monoclinic CaNb₂O₆ (C2/m, no. 12), under biaxial strain of -0.5% in the (001) plane
functional: HSEsol
computed min. direct gap: 5.343 eV
E_strained − E_unstrained: 0.492 meV/atom
average in-plane stress (σxx + σyy)/2 (tensile > 0): -1.186 GPa

tetragonal ZrTiPt₂Si₂ (P4̄m2, no. 115)
functional: DFT-LDA
computed min. direct gap: 1.128 eV

monoclinic CaV₂O₆ (C2/m, no. 12)
functional: RS-DDH
computed min. direct gap: 5.460 eV

ZnSiN2 (I-42d), +3% biaxial strain in the (110) plane, other dimensions held
functional: r²SCAN0
computed min. direct gap: 5.527 eV

trigonal Li₂PbF₆ (P3̄1m, no. 162)
functional: DFT-LDA
computed min. direct gap: 3.506 eV

BeO (P42/mnm), +2.4% biaxial strain in the (001) plane, other dimensions held
functional: DD-PBE0
computed min. direct gap: 10.22 eV
experiment: unstrained BeO (P63mc): band gap = 10.4 eV

C10H10Cl2CdN6O2 (P-1), at 2 GPa
functional: rVV10
computed min. direct gap: 2.282 eV

tetragonal K₃NbO₄ (I4̄2m, no. 121)
functional: DD-r²SCANH
computed min. direct gap: 7.268 eV

monoclinic Pb₄SnS₅ (C2/m, no. 12), (010) facet, t_film = 8.3 Å
functional: r²SCAN+rVV10
computed min. direct gap: 1.434 eV

triclinic ordered Sn₀.₂₅Ge₀.₇₅O (P1, no. 1)
functional: rVV10
computed min. direct gap: 2.133 eV

orthorhombic ordered Ge₀.₂₅Sn₀.₇₅O₂ (Pmmm, no. 47), constrained to the HfSn₃O₈ lattice
functional: GGA-PBEsol
remark: doubtful: the gap is so narrow that the bands may be crossed or inverted
computed min. direct gap: 0.089 eV

MgInAlO4 (Imma)
functional: HSE06 hybrid DFT
computed min. direct gap: 4.356 eV

rhombohedral BaSn₂N₂ (R3̄m, no. 166)
functional: r²SCANh
computed min. direct gap: 0.686 eV

tetragonal ZnP₂, under biaxial strain of +3% in the (001) plane
functional: HISS
computed min. direct gap: 2.278 eV
experiment: unstrained ZnP2 (P41212): smallest direct gap = 2.46 eV (optical spectra)

AlB2N3 (P3m1), at 5 GPa
functional: v2-sregTM
computed min. direct gap: 4.368 eV

InGaAsSb (I212121)
functional: HISS
computed min. direct gap: 0.575 eV

hexagonal K₃Sb (P6₃/mmc, no. 194)
functional: HSE06 hybrid DFT
computed min. direct gap: 0.922 eV
experiment: band gap = 1.1 eV (hexagonal, n-type photocathode)

GeS₂-II
functional: r²SCAN0
computed min. direct gap: 4.761 eV

NaSbTe2 (P4mm)
functional: sX-LDA
remark: doubtful: the gap is so narrow that the bands may be crossed or inverted
computed min. direct gap: 0.100 eV
experiment: NaSbTe2 (alloy, Fm-3m): band gap = 0.47 eV

orthorhombic In₆AlPSb₆ (Imm2, no. 44)
functional: r2SCAN meta-GGA
remark: doubtful: the gap is so narrow that the bands may be crossed or inverted
computed min. direct gap: 0.088 eV

RbCuGeF6 (P312)
functional: HSE06 hybrid DFT
computed min. direct gap: 3.107 eV

LaYO3 (Imma), +2% biaxial strain in the (100) plane, other dimensions held
functional: HSE06 hybrid DFT
computed min. direct gap: 4.957 eV
hole eff. mass (directional harmonic avg.): 1.138 m0
E_strained − E_unstrained: 12.57 meV/atom
average in-plane stress (σxx + σyy)/2 (tensile > 0): 6.447 GPa

orthorhombic ordered Sc₀.₈₇₅Al₀.₁₂₅N (Cmmm, no. 65)
functional: GGA-PBEsol
remark: doubtful: the gap is so narrow that the bands may be crossed or inverted
computed min. direct gap: 0.041 eV

monoclinic In₂Ga₂STe₅ (Cm, no. 8), (100) biaxial strain, ε∥ = +4.5%, ε⊥ = 0
functional: HSE06 hybrid DFT
computed min. direct gap: 0.833 eV
E_strained − E_unstrained: 21.54 meV/atom
average in-plane stress (σxx + σyy)/2 (tensile > 0): 2.128 GPa

BaSrAl4S4Se4 (C222), at 4 GPa
functional: HSE12
computed min. direct gap: 4.604 eV

monoclinic Sc₂BiSbTe₆ (Pm, no. 6), two-dimensional structure, 2-layer-thick film
functional: HSE06 hybrid DFT
computed min. direct gap: 0.374 eV

Fr2KScCl6 (Fm-3m)
functional: HSE06 hybrid DFT
computed min. direct gap: 5.713 eV
median energy of optical transitions: 11.60 eV

C16H14IN3S2 (P1), at 4.5 GPa
functional: rVV10
remark: doubtful: the cell isn't fully relaxed
computed min. direct gap: 2.392 eV

As2Se3 (R-3m)
functional: DFT-LDA
computed min. direct gap: 0.429 eV
experiment: As2Se3 (phase not stated): smallest direct gap = 2.0 eV (single crystal, 300 K, optical absorption)

orthorhombic BaSeI (Immm, no. 71)
functional: r²SCAN+rVV10
computed min. direct gap: 2.399 eV

ZnGa4As4S (R3m)
functional: rVV10
computed min. direct gap: 0.354 eV

trigonal PbSe (P3m1, no. 156)
functional: HSE06 hybrid DFT
computed min. direct gap: 1.726 eV
experiment: PbSe (rocksalt, Fm-3m): smallest direct gap = 0.29 eV (300 K, direct)